{"compound": "rhombohedral InBiTe2", "space_group": "#160", "method": "r2SCAN+rVV10", "average on-site force constant of Bi [N/m]": 60, "average on-site force constant of In [N/m]": 23, "average on-site force constant of Te [N/m]": 54}
{"compound": "hexagonal Ni3Co2Ti3", "space_group": "#189", "method": "PET-OMat-S (machine-learned potential)", "lowest optical phonon frequency at Γ (imaginary shown as negative) [1/cm]": 107.8}
{"compound": "TiMnCo2", "space_group": "P4/mmm", "method": "r2SCAN", "average Bader charge of Ti [e]": 1.35, "average Bader charge of Mn [e]": 0.36, "average Bader charge of Co [e]": -0.85}
{"compound": "Rb2BrCl", "space_group": "R-3m", "method": "r2SCAN+rVV10 shifted to the HSE06 gap", "lowest photon energy with direct absorption coefficient α_dir ≥ 1 μm⁻¹ [eV]": 5.74, "calculated blueshift of the absorption onset from the bandgap [eV]": 0.03, "lowest photon energy with direct absorption coefficient α_dir ≥ 10 μm⁻¹ [eV]": 6.69, "direct contribution to the absorption coefficient at 589 nm [per μm]": 0.00, "ideal solar cell efficiency η (thickness L = 0.5 μm, direct absorption) [%]": 0.0}
{"compound": "Ti3Mo3CN2", "space_group": "P31m", "method": "HSE06", "calculated E_gap [eV]": 0.0}
{"compound": "cubic InPdZrLi", "space_group": "#216", "method": "PET-OMAD-S (machine-learned potential)", "lowest optical phonon frequency at Γ (imaginary shown as negative) [1/cm]": 152.1, "mean κ_lat (T = 300 K) [W/(m·K)]": 6.044, "κ_l,avg (300 K, no isotope scattering) [W/(m·K)]": 6.232}
{"compound": "RbCaSbI6", "space_group": "P312", "method": "HSE06", "a-axis lattice constant [angstrom]": 7.964, "lattice constant c [angstrom]": 8.153, "density [g/cm³]": 3.740, "mean nearest-neighbour (NN) spacing [angstrom]": 3.121, "shortest Rb–neighbor distance in the first coordination shell [angstrom]": 3.735, "longest Rb–neighbour distance in the first coordination sphere [angstrom]": 3.735}
{"compound": "triclinic Ni2HTeO6", "space_group": "#1", "method": "r2SCAN+U shifted to the HSE06 gap", "calculated blueshift of the absorption onset from the bandgap [eV]": 0.03, "lowest photon energy with direct absorption coefficient α_dir ≥ 10 μm⁻¹ [eV]": 2.21, "direct contribution to the absorption coefficient at 589 nm [per μm]": 0.00, "ideal solar cell efficiency η (thickness L = 0.5 μm, direct absorption) [%]": 19.5}
{"compound": "ZrCo5", "space_group": "F-43m", "system": "neutral Co vacancy (16-fold site), 24-atom cell, Co-rich", "method": "GAM", "defect formation enthalpy ΔH_f [eV]": 3.2}
{"compound": "hexagonal Au3CaB", "space_group": "#187", "method": "MACE-MPA-0 (machine-learned potential)", "remark": "without LO-TO splitting", "ω_max(Γ) [1/cm]": 264}
{"compound": "orthorhombic Fe3U2Si5", "space_group": "#72", "method": "r2SCAN", "calculated E_g (with SOC) [eV]": 0.00}
{"compound": "crystalline Ni on amorphous HfO2 with 7 O/nm² between them", "method": "r2SCAN with HSE06 band edges", "remark": "a learned potential made the glass; doubtful", "hole barrier height [eV]": 2.014}
{"compound": "chalcopyrite GaAgSe2", "system": "+0.8% uniaxial strain along [110]", "method": "GW (G0W0 from HSE06)", "calculated E_gap [eV]": 1.7, "experiment": "unstrained GaAgSe2 (I-42d): band gap = 1.83 eV"}
{"compound": "triclinic SnHf3Sr4O12", "space_group": "#2", "method": "r2SCAN", "per-atom electron population of the occupied Hf(5d) states": 1.8, "Hf 5d-band center vs. VBM (occupied states) [eV]": -2.64, "per-atom electron population of the occupied Sn(5s) states": 0.6, "Sn 5s-band center vs. VBM (occupied states) [eV]": -6.06, "per-atom electron population of the occupied Sn(5p) states": 0.9, "Sn 5p-band center vs. VBM (occupied states) [eV]": -3.55}
{"compound": "tetragonal GaAcCaO4", "space_group": "#107", "method": "PBEsol", "lowest optical phonon frequency at Γ (imaginary shown as negative) [1/cm]": 76.92, "average electronic part of the relative permittivity": 4.449, "n_∞ (orientational average)": 2.109, "signed birefringence (n_ε − n_ω)": 0.014}
{"compound": "triclinic UCr3Na4O14", "space_group": "#2", "method": "r2SCAN", "elastic constant C45 [GPa]": -2.8, "elastic constant C46 [GPa]": 1.0, "elastic constant C56 [GPa]": -1.7}
{"compound": "tetragonal Pt2PdFe2Mn", "space_group": "#99", "method": "MACE-MPA-0 (machine-learned potential)", "remark": "not the ground state", "volume [Å³/atom]": 14}
{"compound": "cubic Au4AgBa", "space_group": "#216", "method": "r2SCAN", "Ba 5d partial density of states at the Fermi level per eV per Ba atom": 0.92, "Ag 4d partial density of states at the Fermi level per eV per Ag atom": 0.013, "Au 5d partial density of states at the Fermi level per eV per Au atom": 0.12}
{"compound": "Al0.375Ga0.625As0.4375P0.5625/GaAsP (P fraction 0.4375) heterostructure on a (001) GaAs0.5625P0.4375 substrate", "method": "HSE06 + SOC", "conduction band offset E_c(second layer) − E_c(first layer) [eV]": 0.187, "valence band offset E_v(first layer) − E_v(second layer) [eV]": -0.271, "calculated band gap E_g of the first layer [eV]": 2.008, "calculated band gap E_g of the second layer [eV]": 1.924}
{"compound": "orthorhombic NiWO9P2", "space_group": "#62", "method": "HSE06", "calculated minimum direct band gap [eV]": 3.25, "calculated E_g (with SOC) [eV]": 3.03}
{"compound": "a-TaYO4/4H-SiC", "method": "r2SCAN with hybrid band edges", "remark": "a learned potential made the glass", "valence band offset E_v(semiconductor) − E_v(insulator) [eV]": 2.484}
{"compound": "Rb4AlGa3Si2Ge2", "space_group": "Imm2", "system": "+2.4% uniaxial strain along [001]", "method": "PBEsol", "lowest optical phonon frequency at Γ (imaginary shown as negative) [1/cm]": 44.07}
{"compound": "InIBr2", "space_group": "C2/m", "method": "r2SCAN+rVV10", "in-plane effective electron mass m*_e,∥ [m0]": 1.4, "m*_DOS (electrons) [m0]": 2.5, "conduction band effective density of states N_c at room temperature [per cm³]": 9.7e+19, "ΔE to next CB [eV]": 0.50, "hole effective mass [m0]": 1.2, "in-plane m_h* [m0]": 1.6}
{"compound": "orthorhombic ReNbZr2S8", "space_group": "#44", "system": "+1.5% uniaxial strain along [001], other dimensions held", "method": "r2SCAN+D3(BJ)", "mean nearest-neighbour (NN) spacing [angstrom]": 2.474, "shortest Nb–neighbor distance in the first coordination shell [angstrom]": 2.504, "longest Nb–neighbour distance in the first coordination sphere [angstrom]": 2.513}
{"compound": "hexagonal Ta2AlC(0001)/hexagonal AlN(0001)B, coincidence cell 2", "method": "r2SCAN+rVV10", "d_min (film–substrate) [angstrom]": 2.07, "interface dipole [eV]": -0.203}
{"compound": "Ba2CaYCo8O14", "space_group": "P1", "method": "r2SCAN+U", "calculated E_gap [eV]": 1.0}
{"compound": "tetragonal InIr5Y2Si2", "space_group": "#127", "method": "r2SCAN", "average Bader charge of Y [e]": 1.81, "average Bader charge of Ir [e]": -1.33, "average Bader charge of In [e]": 0.67, "average Bader charge of Si [e]": 1.19}
{"compound": "tetragonal SnVTa", "space_group": "#107", "method": "r2SCAN", "magnetic moment per atom [Bohr magnetons per atom]": 0.0}
{"compound": "orthorhombic AlCuRuMo5", "space_group": "#25", "method": "PET-OMat-S (machine-learned potential)", "lowest optical phonon frequency at Γ (imaginary shown as negative) [1/cm]": 113.0}
{"compound": "tetragonal FeMoV2", "space_group": "#123", "method": "r2SCAN", "V 3d partial density of states at the Fermi level per eV per V atom": 0.70, "Mo 4d partial density of states at the Fermi level per eV per Mo atom": 0.23, "Fe 3d partial density of states at the Fermi level per eV per Fe atom": 0.46}
{"compound": "trigonal Hf6Sr2N9", "space_group": "#162", "method": "r2SCAN", "volume [Å³/atom]": 14}
{"compound": "rhombohedral AuYF6", "space_group": "#148", "method": "HSE06", "formation energy from the elements [eV/atom]": -2.4}